Computed values

| compound | space group | system | method | remark | result | experimental value |
|---|---|---|---|---|---|---|
| La2Ni3 | Cmcm | - | r2SCAN | - | net magnetic moment 0.00 μB/atom | - |
| Sc2Zr3N4(0 1 0) surface | C2/m | - | r2SCAN | - | work function 2.64 eV | - |
| SrLa2HfO6 | R3 | - | r2SCAN | - | elastic Debye temperature 359.9 K | - |
| Ti2TaFe | P4/mmm | - | MS1 | - | density of states within about 0.2 eV of the Fermi level 0.757 states/eV per atom; mean Fermi velocity 3.640 10⁵ m/s | - |
| HfZn3 | P6_3/mmc | - | r2SCAN | - | permittivity at 633 nm (ε1) -2.6; permittivity at 633 nm (ε2) 20 | - |
| Zr4Os2C | Fd-3m | - | r2SCAN | - | mean Bader charge (Zr) 1.56 e; mean Bader charge (Os) -2.06 e; mean Bader charge (C) -2.13 e | - |
| Sc4MgO | C2/c | - | r2SCAN | - | field gradient Vzz (Mg) 0.96 ×10²¹ V/m²; field gradient's asymmetry (Mg) 0.34; quadrupole coupling size (Mg) 4.62 MHz; highest NQR line (Mg) 1.36 MHz; field gradient Vzz (O) 0.65 ×10²¹ V/m²; field gradient's asymmetry (O) 0.22 | - |
| Na2NiO2 | R-3m | - | HSE06 | doubtful: it relaxed to a cell whose proportions differ from the given one's by over 8% | volume 14.9 Å³/atom | Na2NiO2 (Cmc21): volume 11.84 Å³/atom (diffraction) |
| GeO2 | C222_1 | - | r2SCAN | - | mean electron effective mass 0.48 m_e | - |
| Mg2Sb3As | C2 | - | PBEsol | without LO-TO splitting | highest zone-center phonon frequency 275 cm-1 | - |
| Sc2TeO6 | P4_2/mnm | Sc vacancy (V(Sc)) | r²SCAN with HSE06 band edges | further charges may be stable | emission width at 300 K (electron capture at charge -2) 0.71 eV | - |
| Ga2AlN2P | P6_3mc | uniaxial [1-100] strain of -4.5% | rev-vdW-DF2 | - | volume 13.9 Å³/atom | - |